{"compound": "BiIn₂O₆Rb", "space_group": "R3̄, #148", "method": "r2SCAN meta-GGA", "volume [Å³ per atom]": 18.9}
{"compound": "Se2Cl2", "space_group": "P21/c", "method": "r2SCAN+D4", "net magnetic moment [μB per atom]": 0.00}
{"compound": "IrNb₃", "space_group": "Pm3̄n, #223", "method": "r2SCAN meta-GGA", "formation energy [eV per atom]": -0.49}
{"compound": "CInTiZr", "space_group": "P6̄m2, #187", "method": "DFT (PBEsol)", "resistivity at 300 K of a square wire 8 nm wide [μΩ cm]": 18.8}
{"compound": "InKSn₂", "space_group": "P2₁2₁2₁, #19", "method": "r2SCAN meta-GGA", "density [g/cm³]": 5.06, "energy above competing phases [meV/atom]": -2, "cohesive energy [eV/atom]": 2.70}
{"compound": "wurtzite AlN", "space_group": "P63mc", "system": "+1.5% biaxial strain in the (0001) plane", "method": "LDA (VWN)", "theoretical smallest direct gap [eV]": 3.885, "experiment": "unstrained AlN (2H, P63mc): band gap = 6.2 eV (direct)"}
{"compound": "AlRh(BO3)2", "space_group": "R-3", "system": "temperature: 300, grain: 20, mass of: Al, mass: 103.0", "method": "Boltzmann equation in r2SCAN, with Al's mass set to 103", "mean lattice thermal conductivity at 300 K by the Boltzmann equation in r2SCAN, with one element's mass changed [W/(m K)]": 34.99, "lattice thermal conductivity in its best direction at 300 K by the Boltzmann equation in r2SCAN, with one element's mass changed [W/(m K)]": 36.78, "lattice thermal conductivity in its worst direction at 300 K by the Boltzmann equation in r2SCAN, with one element's mass changed [W/(m K)]": 31.42, "ratio of the best direction's lattice thermal conductivity to the worst's at 300 K by the Boltzmann equation in r2SCAN, with one element's mass changed": 1.17, "mean lattice thermal conductivity with one isotope of each element at 300 K by the Boltzmann equation in r2SCAN, with one element's mass changed [W/(m K)]": 35.23, "mean width of the phonons, as a share of their frequency, at 300 K by the Boltzmann equation in r2SCAN, with one element's mass changed [%]": 0.7}
{"compound": "CaCd2Sb2", "space_group": "P-3m1", "method": "r2SCAN meta-GGA", "volume [Å³ per atom]": 29.0, "experiment": "volume = 28.44 Å³/atom (diffraction)"}
{"compound": "manganese monosilicide", "space_group": "P4/mmm, #123", "method": "r2SCAN meta-GGA", "largest atomic moment [μB]": 1.71, "magnetisation [T]": 0.00, "size of the spin polarisation at Fermi level [%]": 0.0, "lead of parallel spins over the best other order [meV per magnetic atom]": -66, "experiment": "MnSi (P213): ordered moment = 0.4 μB (for Mn, roughly, in the limit of 0 K), saturation magnetisation = 0.188 T (field-induced saturation, low temperature)"}
{"compound": "Ni₄P₅S₃", "space_group": "R3, #146", "method": "r2SCAN meta-GGA", "largest atomic moment [μB]": 0.55, "magnetisation [T]": 0.11, "size of the spin polarisation at Fermi level [%]": 31, "lead of parallel spins over the best other order [meV per magnetic atom]": 7}
{"compound": "rock-salt potassium chloride", "method": "DFT (PBE)", "volume [Å³ per atom]": 32.8, "experiment": "volume = 30.94 Å³/atom (diffraction)"}
{"compound": "alpha-lithium magnesium nitride", "space_group": "F4̄3m, #216", "method": "r2SCAN, averaged at 300 K", "mean hole mass [mₑ]": 1.50}
{"compound": "K₂O₃Rb₂", "space_group": "C2/m, #12", "method": "r2SCAN+rVV10", "density [g/cm³]": 3.24, "energy above competing phases [meV/atom]": 45, "cohesive energy [eV/atom]": 2.87}
{"compound": "AsO₆Rb₂V", "space_group": "P1̄, #2", "method": "r2SCAN meta-GGA", "density [g/cm³]": 3.27, "cohesive energy [eV/atom]": 4.70}
{"compound": "K₃Se₄Ta", "space_group": "I4̄3m, #217", "method": "r2SCAN+rVV10 with independent particles and HSE06's gap, where absorption reaches 1 per μm", "photon energy at which absorption reaches 1 per μm [eV]": 2.82}
{"compound": "B₃LaRh₂", "space_group": "P6/mmm, #191", "method": "r2SCAN meta-GGA", "net magnetic moment [μB per atom]": 0.00}
{"compound": "KTl4O2I", "space_group": "P21/m", "method": "r2SCAN+rVV10", "density [g/cm³]": 7.97, "cohesive energy [eV/atom]": 3.04}
{"compound": "TiTaB2", "space_group": "P4/mmm", "method": "DFT (PBEsol)", "lowest optical phonon at the zone centre (negative if imaginary) [cm⁻¹]": 201.2, "resistivity from phonons at 300 K (in the basal plane) [μΩ cm]": 6.275, "resistivity from phonons at 300 K (along c) [μΩ cm]": 6.129, "electron-phonon coupling constant λ": 0.275, "electrons' mean free path at 300 K [nm]": 15.86}
{"compound": "CsAgPo", "space_group": "P4/nmm", "method": "DFT (PBEsol)", "volume [Å³ per atom]": 36.4}
{"compound": "potassium iron(II) fluoride", "space_group": "I4/mcm, #140", "method": "r2SCAN meta-GGA", "largest altermagnetic splitting [eV]": 0.03, "mean altermagnetic splitting [eV]": 0.010, "lead of the best altermagnetic order over the best other [meV per magnetic atom]": 12.4}
{"compound": "AlTaTi", "space_group": "P6₃/mmc, #194", "method": "r2SCAN meta-GGA", "net magnetic moment [μB per atom]": 0.00}
{"compound": "Cs₂LaLiSb₂", "space_group": "P4̄m2, #115", "method": "r2SCAN meta-GGA", "density [g/cm³]": 4.34, "energy above competing phases [meV/atom]": 6, "cohesive energy [eV/atom]": 2.91}
{"compound": "LaOs₂Si₂", "space_group": "I4/mmm, #139", "method": "DFT-LDA", "density of states within about 0.2 eV of the Fermi level [states/eV per atom]": 0.486}
{"compound": "MoNbTa", "space_group": "I4mm, #107", "system": "constrained to the NbWMo lattice", "method": "DFT (PBEsol)", "resistivity from phonons at 300 K (in the basal plane) [μΩ cm]": 7.353, "resistivity from phonons at 300 K (along c) [μΩ cm]": 10.31, "electron-phonon coupling constant λ": 0.478, "electrons' mean free path at 300 K [nm]": 8.449}